DFT results

Crystal & Symmetry & Case & Method & Remark & Result & experiment \\
\hline
AgGe₂Te₃ & C2/m, No. 12 & C2/m ordering & MACE-MPA-0 (machine-learned potential) & - & transverse acoustic velocity vT in polycrystalline form 1.754 km/s; elastic Debye temperature θD 196.2 K & - \\
Ca₂YZn₆ & P6/mmm, No. 191 & - & r2SCAN & - & bulk modulus K 54 GPa & - \\
Sr₂La₆Cu₇FeO₂₀ & Pm, No. 6 & - & r2SCAN & - & critical temperature for antiferromagnetic order 404 K; mean-field ordering temperature 609 K; Curie–Weiss temperature -324 K; spin-wave velocity vsw (maximum) 88 km/s; minimum magnon velocity v_min 50 km/s & - \\
SrPdZn2Si & Imm2 & - & r2SCAN & - & reflectance at a wavelength of 450 nm 56 %; reflectance at a wavelength of 550 nm 60 %; reflectance at a wavelength of 633 nm 59 %; reflectance at a wavelength of 650 nm 59 % & - \\
Zr₆IrCu₅ & Cmmm, No. 65 & - & r2SCAN & - & Bader partial charge averaged over Zr sites 1.36 e; Bader partial charge averaged over Ir sites -2.32 e; Bader partial charge averaged over Cu sites -1.17 e & - \\
Ca₃LaIn₂ & Pmc2₁, No. 26 & - & r2SCAN & - & volume 32.7 A^3/atom & - \\
ScV₃O₉ & C2/c, No. 15 & - & r²SCAN+U & - & bulk modulus K 34 GPa & - \\
zinc-blende HgTe & - & - & r2SCAN & - & formation energy per atom -0.19 eV/atom & formation enthalpy -7.6 kcal/mol (298 K) \\
Cu6AlSn & Pmm2 & - & r2SCAN & - & C11 243 GPa; C12 96.6 GPa; C13 99.2 GPa; C22 184 GPa; C23 116 GPa; C33 192 GPa & - \\
YPtSb & F4̄3m, No. 216 & electron carriers & r²SCAN + spin-orbit coupling & The undoped crystal's own electrons and holes change the coefficient by 10 μV/K or more up to 10¹⁸ per cm³ at 600 K and up to 10¹⁹ at 900 K, and the second set's often at heavier doping and lower temperature too. Those values, of which some even have their sign reversed, hang on the gap, and on giving electrons and holes the same relaxation time. HSE06 gives these bands a gap of 0.58 eV & Seebeck coefficient (1e+18 cm⁻³ doping, 300 K) -147 μV/K; Seebeck coefficient (1e+19 cm⁻³ doping, 300 K) -113 μV/K; Seebeck coefficient (1e+20 cm⁻³ doping, 300 K) -156 μV/K; Seebeck coefficient (1e+21 cm⁻³ doping, 300 K) -73 μV/K & - \\
C20H30MnN16O4S2 & P-1 & - & r²SCAN+rVV10 & - & bulk modulus K 14 GPa & - \\
HfSe₂ & P3̄m1, No. 164 & temperature: 300 & Boltzmann equation in r²SCAN+rVV10 & - & average lattice thermal conductivity at 300 K (r2SCAN+rVV10) 8.33 W m-1 K-1; lattice thermal conductivity along the least conductive direction at 300 K (BTE, r2SCAN) 2.19 W m-1 K-1; κL anisotropy (max/min) at 300 K from the r²SCAN phonon BTE 5.20; mean relative phonon linewidth at 300 K (BTE, r2SCAN) 2.76 %; relative coherence contribution to the lattice thermal conductivity at 300 K (BTE, r2SCAN) 0.84 % & - \\
PdAuF₅ & P1̄, No. 2 & - & r2SCAN & - & CBM effective mass 4.20 mₑ & - \\
Sc2Si2Se7 & C2/m & - & MACE-MPA-0 (machine-learned potential) & - & frequency of the lowest Γ-point optical mode (negative values denote imaginary frequencies) -94.50 1/cm & - \\
Cs₃EuF₇ & Cm, No. 8 & - & r2SCAN & - & hull distance 5 meV/atom; E_coh 4.03 eV/atom; calculated density 4.30 g cm⁻³ & - \\
Ba₂AgWO₆ & C2/m, No. 12 & - & r²SCAN and HSE06 & - & frequency of the most intense IR-active phonon 566 1/cm; integrated intensity of the strongest infrared absorption band 2761 km/mol; total infrared absorption intensity 14021 km/mol; ωLO,max 726 1/cm & - \\
GeVMoO₆ & Pc, No. 7 & - & HSE06 & - & calculated smallest direct band-gap energy Eg,dir 1.47 eV & - \\
Cu₂HgIn₂S₅ & Cm, No. 8 & electron carriers & r²SCAN + spin-orbit coupling & The undoped crystal's own electrons and holes change the coefficient by 10 μV/K or more up to 10¹⁸ per cm³ at 300 K, up to 10¹⁹ at 600 K and up to 10¹⁹ at 900 K, and the second set's often at heavier doping and lower temperature too. Those values hang on the gap, and on giving electrons and holes the same relaxation time. r2SCAN can close a real gap & Seebeck coefficient (1e+18 cm⁻³ doping, 300 K) -54 μV/K; Seebeck coefficient (1e+19 cm⁻³ doping, 300 K) -60 μV/K; Seebeck coefficient (1e+20 cm⁻³ doping, 300 K) -25 μV/K & - \\
L21 TiCo₂Al & - & - & PBEsol & - & frequency of the lowest Γ-point optical mode (negative values denote imaginary frequencies) 226.3 1/cm & - \\
Ba₂Y₂O₅ & C2/m, No. 12 & - & r2SCAN & - & average phonon frequency of the Ba atoms 111 1/cm; average phonon frequency of the Y atoms 190 1/cm; average phonon frequency of the O atoms 336 1/cm & - \\
stannite Cu₂ZnSnSe₄ & - & - & HSE06 & - & volume 23.4 A^3/atom & volume 22.93 Å³/atom (diffraction) \\
CsTi3Bi5 & P6/mmm & - & r²SCAN+rVV10 & - & bare Drude plasma energy 3.93 eV; lowest bare plasma energy over all polarisations 0.80 eV; energy of the lowest-lying plasmon 11.17 eV; αs (opaque sample) 53 %; visible transmittance T_vis at a film thickness of 10 nm 38 %; hyperbolic bandwidth 0.62 eV & - \\
Na₆ZnSn₂ & C2/m, No. 12 & - & r2SCAN & - & bulk modulus K 18 GPa & - \\
UO₂Cl₂ & Pnma, No. 62 & chlorine on the oxygen site, 4c position, (x, y, z) = (0.3, 0.25, 0.94), μi fixed by equilibrium with the crystal's decomposition products & r²SCAN with HSE06 band edges & - & E_form at the VBM (q = +1) -0.91 eV; E_form at the VBM (q = 0) 0.53 eV; E_form at the VBM (q = -1) 3.77 eV & - \\